First-principles data

| compound | space group | system | experiment | method | result |
|---|---|---|---|---|---|
| Hf3Pb | Pm-3m | - | - | r2SCAN | theoretical density 13.94 g cm⁻³; atomization energy per atom 5.53 eV per atom; DOS(E_F) 0.65 per eV per atom |
| Ga2AlSe3Br2 | P-3m1 | - | - | r2SCAN+D4 | magnetic moment 0.00 Bohr magnetons per atom |
| K3Au4Te4 | P-6m2 | nonmagnetic calculation | - | r2SCAN+rVV10 | bulk modulus B_0 32 GPa |
| ScCl3 | R-3 | temperature: 600, doping: 21 | - | a constant relaxation time in r2SCAN with spin-orbit coupling | Seebeck coefficient at 600 K and an electron concentration of 10²¹ cm⁻³ in the constant relaxation time approximation -250 uV/K; thermoelectric power for 10²¹ holes/cm³ at 600 K assuming a constant relaxation time 158 uV/K |
| KInS2 | R-3m | - | - | HSE06@PBE | calculated E_g 2.94 eV |
| rock-salt magnesium sulphide | - | under 10 GPa | MgS (Fm-3m) at ambient pressure: volume 17.61 Å³/atom (diffraction) | PET-OMAD-S (machine-learned potential) | volume 15.6 A^3/atom |
| RbTlSn2Se6 | P1 | - | - | HSE06 | calculated min. direct gap 1.94 eV |
| CsAsF6 | R-3m | - | - | r2SCAN+rVV10 | ΔE_f -2.70 eV per atom |
| ordered GaTe0.75Se0.25 | P3m1 | [0001] axis strained uniaxially by +3% | - | PBE+D3(BJ) | hole effective mass (harmonic mean over directions) 0.204 m_0 |
| PdTlPb6 | Cm | - | - | r2SCAN | calculated E_g 0.00 eV |
| SiC: 4H-SiC with 1 O added, and 2 C and 1 Si removed, in charge state +2, structure 037074 | - | - | - | PBEsol | energy difference ΔE with respect to the starting configuration -2.31 eV |
| ordered Mg0.5Zn0.5O | P-4m2 | - | Mg0.5Zn0.5O (alloy, P63mc): band gap 4.5 eV (film) | PBEsol | calculated lowest direct bandgap 1.907 eV |
| CuAlGeS4 | I-4 | - | - | r2SCAN | magnetic moment 0.00 Bohr magnetons per atom |
| LiPN2 | I-42d | - | - | PBEsol | lowest Γ-point phonon frequency excluding acoustic modes (imaginary reported as negative) 317.8 cm^-1; mean phonon thermal conductivity κ_ph at a temperature of 300 K 40.42 W m⁻¹ K⁻¹; κ_lat ⊥ c at 300 K 39.26 W m⁻¹ K⁻¹; c-axis lattice thermal conductivity at 300 K 42.74 W m⁻¹ K⁻¹; κ_l,avg (300 K, no isotope scattering) 42.16 W m⁻¹ K⁻¹ |
| SrCuSb | P63/mmc | - | - | PBE | volume 26.5 A^3/atom |
| rock-salt strontium sulphide | - | [001]–[110] shear strain: +4.5% | - | PBEsol on HSE06 bands + SOC | μ_n (directional avg., T = 300 K) 56.25 cm² V⁻¹ s⁻¹ |
| In2(CN2)3 | C2/m | - | - | r2SCAN, of the electrons alone, at long wavelengths | n_max − n_min 0.659; optical index n 1.956 |
| ThAsSe | I4/mmm | - | - | r2SCAN+rVV10, from the optical spectrum | Drude plasma energy ħω_p 4.06 eV |
| ZnTiN2 | Pna21 | - | - | r2SCAN | electron effective mass 1.13 m_0 |
| Ag4U3O11 | P4/mmm | - | - | r2SCAN+U | theoretical density 7.26 g cm⁻³; energy relative to competing phases 73 meV per atom; DOS(E_F) 0.07 per eV per atom |
| ErAlF6 | Imma | - | - | PBE | theoretical density 3.32 g cm⁻³; energy relative to competing phases 12 meV per atom |
| 1T-hafnium(IV) selenide | P-3m1 | atomically thin sheet, 4 monolayers | - | optB88-vdW | conduction band minimum below the vacuum level 5.21 eV |
| wurtzite boron monophosphide | P63mc | [0001] axis strained uniaxially by +2% | unstrained BP (adamantine, F-43m): band gap 2.0 eV (300 K) | GFN1-xTB (tight binding) | calculated E_g 2.31 eV |
| LiAl(CN2)2 | C2/c | - | - | HSE06 | calculated E_g 4.39 eV |
| gallium orthoarsenate (GaAsO4) | P-421m | - | - | r2SCAN+rVV10 | magnetic moment 0.00 Bohr magnetons per atom |
| K3Ba2Sb3 | I-42m | - | - | r2SCAN+rVV10 | ΔE_f -0.88 eV per atom |
| InTiCl3 | C2/c | - | - | r2SCAN+U+rVV10 | theoretical density 3.51 g cm⁻³; energy relative to competing phases 29 meV per atom |
| AgAuTe2 | P-3m1 | - | - | r2SCAN+rVV10 | theoretical density 9.48 g cm⁻³; energy relative to competing phases 127 meV per atom; atomization energy per atom 2.95 eV per atom; DOS(E_F) 0.55 per eV per atom |
| Na3As-type trisodium antimonide | - | (0001)-plane biaxial strain: +1% | Na3Sb (hexagonal, P63/mmc): band gap 1.1 eV (n-type photocathode) | LDA | calculated E_g 0.47 eV |
| Na2AgTaS4 | I-42m | - | - | r2SCAN+rVV10 | ΔE_f -1.01 eV per atom |
| Ba3SbI3 | I4132 | - | - | r2SCAN+rVV10 | volume 48.9 A^3/atom |
| La2Y2Lu2O9 | P3m1 | [0001] axis strained uniaxially by -1.2% | - | MACE-MPA-0 (machine-learned potential) | strain energy per atom 0.739 meV per atom; axial stress under uniaxial loading (tensile positive) -1.363 GPa |